Crystal  Symmetry  Case  Functional  Remark  Result  experiment
tetragonal TiPt₈  No. 139  -  DFT (r2SCAN)  -  F_vib including zero-point energy at 50 K 24 meV atom⁻¹; F_vib including zero-point energy at 100 K 19 meV atom⁻¹; F_vib including zero-point energy at 200 K -4 meV atom⁻¹; F_vib including zero-point energy at 298 K -38 meV atom⁻¹; F_vib including zero-point energy at 600 K -187 meV atom⁻¹; F_vib including zero-point energy at 1000 K -445 meV atom⁻¹  -
monoclinic RbLu(SO₄)₂  No. 13  at T = 300 K  DFT (r2SCAN)  -  50% quantile of the κ_L-weighted phonon frequency distribution 46 cm^-1; 90% quantile of the κ_L-weighted phonon frequency distribution 157 cm^-1  -
Ti4GaN2  Cmcm  -  PBEsol+DMFT at 600 K with a fixed double counting, paramagnetic  -  DMFT-calculated electronic gap of the paramagnet 0.0 eV; effective mass enhancement from dynamical mean-field theory 1.19; DMFT-calculated electronic heat capacity coefficient per f.u. 9.9 mJ/(mol K²); largest unscreened (instantaneous) local moment along one axis within DMFT 1.56 Bohr magnetons; largest long-lived local moment along one axis in paramagnetic DMFT 0.10 Bohr magnetons  -
orthorhombic ScV₄Si₃  No. 38  -  DFT (r2SCAN)  -  bulk modulus 134 GPa  -
orthorhombic GaSnO(BO₃)  No. 62  -  DFT (r2SCAN)  -  per-atom electron population of the occupied Sn(5p) states 1.2; occupied Sn 5p band center relative to the valence band maximum -3.08 eV; per-atom electron population of the occupied B(2p) states 1.1; occupied B 2p band center relative to the valence band maximum -5.80 eV; per-atom electron population of the occupied O(2p) states 4.9; occupied O 2p band center relative to the valence band maximum -4.23 eV  -
2H-molybdenum disulfide  No. 194  Pt incorporated on the Mo sublattice (Pt(Mo)), at the allowed chemical potentials that minimize its formation energy  r2SCAN+rVV10 with HSE06 band edges  -  formation energy in the +2 charge state with the Fermi level at the valence band maximum 3.65 eV; formation energy in the +1 charge state with the Fermi level at the valence band maximum 3.24 eV; formation energy in the 0 charge state with the Fermi level at the valence band maximum 3.38 eV; formation energy in the -1 charge state with the Fermi level at the valence band maximum 4.10 eV; formation energy in the -2 charge state with the Fermi level at the valence band maximum 5.44 eV  -
hexagonal strontium nickelate  -  -  r2SCAN+U  -  electron effective mass m* 1.70 mₑ  -
orthorhombic Cr₅Si₃  No. 22  -  DFT (r2SCAN)  -  formation energy per atom -0.12 eV/atom  Cr5Si3 (I4/mcm): formation enthalpy = -64 kcal/mol (298 K)
hexagonal SrPtGa (11-20) surface  No. 187  10.8 Å slab  hybrid DFT (HSE06)  -  WF 3.29 eV  -
tetragonal TiNi₄  No. 87  -  hybrid DFT (HSE06)  -  lowest optical phonon frequency at Γ (imaginary shown as negative) 155.7 cm^-1  -
Ta2Rh2Au  P4/mbm  -  DFT (r2SCAN)  -  CIE 1976 lightness 75; a* value 0.00; b* (CIELAB color) -1; CIELAB chroma 1  -
tetragonal InGaP₂(001) [zincblende (100)] on a tetragonal MgGeP₂(001) substrate  -  -  r2SCAN+rVV10 with dielectric-dependent hybrid r2SCAN band edges  not checked against measurements  valence band discontinuity ΔE_v (positive if higher in the film) 0.33 eV; conduction band discontinuity ΔE_c (positive if higher in the film) -0.04 eV  -
IrO2  P42/mnm  -  HISS+SOC  -  cell volume per atom 10.4 Å³/atom  volume = 10.68 Å³/atom (diffraction)
cubic TiV₂Ru  No. 216  at 9 GPa  GW (G0W0 from PBEsol)  -  electronic DOS in a window of about ±0.2 eV centered on the Fermi energy 1.117 states/eV per atom; avg. Fermi velocity v_F 3.894 10⁵ m/s  -
stannite silver zinc tin sulfide  -  -  AMSET without the carriers' screening of phonons (r2SCAN's bands fitted to HSE06's, with spin-orbit coupling)  -  relative contribution of polar optical phonons to hole scattering in the pure crystal at 600 K 90 %; AMSET p-type PF_best/PF_worst at 600 K and the optimal doping for the best axis 1.3; p-type PF_max (AMSET, best axis, 600 K) 10.3 μW/(cm K²); AMSET electrical conductivity at 600 K for a hole concentration of 10¹⁹ cm⁻³ 13 S/cm; AMSET carrier mobility at a p-type doping level of 10¹⁹ cm⁻³ and T = 600 K 8 cm²/Vs  -
La4Ir2Pt  I-42d  -  DFT (r2SCAN)  -  per-atom electron population of the occupied Pt(5d) states 9.0; occupied Pt 5d band centre relative to E_F -3.55 eV  -
triclinic Ta₃Nb₅As₃P₅  No. 1  Ge incorporated on the P sublattice (Ge(P)) (next to 6 Nb), sublattice concentration 1/10  DFT (r2SCAN)  -  energy of substitution 1.86 eV  -
Ag2Mn3V3O12  C2/c  -  DFT (r2SCAN)  -  hull distance 36 meV atom⁻¹; crystal binding energy relative to isolated atoms 5.26 eV/atom; ρ_calc 4.94 g/cm3  -
triclinic Na₄WO₅  No. 2  -  DFT (r2SCAN)  -  E(VB) − E(VB−1) 0.00 eV  -
cubic Rb₂LiYF₆  No. 225  -  DFT (r2SCAN)  -  hull distance 30 meV atom⁻¹; crystal binding energy relative to isolated atoms 4.85 eV/atom; ρ_calc 4.08 g/cm3  -
tetragonal Pd₂CuSn  No. 123  -  hybrid DFT (HSE06)  -  electronic DOS in a window of about ±0.2 eV centered on the Fermi energy 0.361 states/eV per atom; avg. Fermi velocity v_F 7.136 10⁵ m/s  -
FePt5  P4/mmm  -  DFT (r2SCAN)  -  ρ_calc 19.17 g/cm3; mean distance to the closest neighbouring atom 2.702 Å; a-axis length 2.749 Å; length of lattice vector c 11.82 Å; mean bond length between the Fe site and its 12 nearest neighbours 2.687 Å  -
orthorhombic calcium titanium sulfide  No. 62  -  r2SCAN + SOC  The undoped crystal's own electrons and holes change the coefficient by 10 μV/K or more up to 10¹⁸ per cm³ at 600 K and up to 10¹⁹ at 900 K, and the second set's often at heavier doping and lower temperature too. Those values, of which some even have their sign reversed, hang on the gap, and on giving electrons and holes the same relaxation time. r2SCAN usually makes a gap too narrow. HSE06 gives these bands a gap of 1.00 eV  intrinsic a-axis thermopower at 300 K -127 μV/K; intrinsic a-axis thermopower at 600 K -142 μV/K; intrinsic a-axis thermopower at 900 K -136 μV/K; thermoelectric power of the undoped crystal parallel to the b axis at 300 K 45 μV/K; thermoelectric power of the undoped crystal parallel to the b axis at 600 K -36 μV/K; thermoelectric power of the undoped crystal parallel to the b axis at 900 K -71 μV/K  -
triclinic Nb₁₃In₂  No. 2  -  DFT (r2SCAN)  -  bulk modulus 161 GPa  -